Computed values

r2SCAN+rVV10 predicts that orthorhombic BaSe3 (space group #18) has a C44 of 18.6 GPa, a C55 of 14.5 GPa and a C66 of 18.1 GPa.
DFT (PBEsol) gives MoSn2O6 (space group P42/mnm) a density of electronic states g(E) within roughly 0.4 eV on either side of the Fermi level of 0.355 states/eV per atom, a near-E_F spin polarization of 20.15 % and a maximum atom-resolved spin moment of 0.674 Bohr magnetons.
a hybrid's calculation of manganese's light (HSE06 ΔSCF on r2SCAN+U's structure, scaled to measurement) gives trigonal CdMg2S3 (space group #164) (ion: Mn2+) a luminescence energy of divalent manganese of 1.9 eV.
r2SCAN meta-GGA gives the (010) face of orthorhombic CV2 (space group #60) (terminated by CV2 over CV2) a scalar surface stress ½ Tr f (positive if tensile) of 1.0 N/m.